Simulation summary

| Crystal | Space group | Method | Remark | Formation energy per atom [eV per atom] | experiment |
|---|---|---|---|---|---|
| Ta6Zn2GaAl3 | C2 | AM05 | doubtful: it includes the strain energy of another functional's geometry | -0.15 | - |
| CsPdPtGe₂ (cesium palladium platinum germanide) | #119 | DFT-r2SCAN | - | -0.46 | - |
| LuGeNO₂ | #74 | r²SCAN+D3(BJ) | doubtful: it includes the strain energy of another functional's geometry | -1.99 | - |
| ScPd₇ intermetallic | #225 | DFT-r2SCAN | - | -0.45 | - |
| C₆H₁₈B₃Cl₆N₃Ge₃ | #161 | DFT (LDA) | doubtful: it includes the strain energy of another functional's geometry | -0.57 | - |
| Cu3Se2S | Cc | DFT-r2SCAN | - | -0.22 | - |
| Ca₂NiIrZn intermetallic | #44 | DFT-r2SCAN | - | -0.37 | - |
| LaYMgGa | F-43m | DFT-r2SCAN | - | -0.37 | - |
| orthorhombic Pb3O4 | Pbam | r²SCAN+rVV10 | - | -1.20 | Pb3O4 (P42/mbc): formation enthalpy = -718.6 kJ/mol (298 K, Kubaschewski thermochemical tables) |
| In₅NP₂Sb₂ | #160 | r²SCAN+SOC | doubtful: it includes the strain energy of another functional's geometry | -0.05 | - |
| OsNb₈Mo₃O₃₂ (osmium niobium molybdenum oxide) | #1 | DFT-HSE06 | - | -2.32 | - |
| AlN (aluminum nitride) | - | DFT (LDA) | - | -1.70 | formation enthalpy = -318 kJ/mol (hexagonal, 298 K) |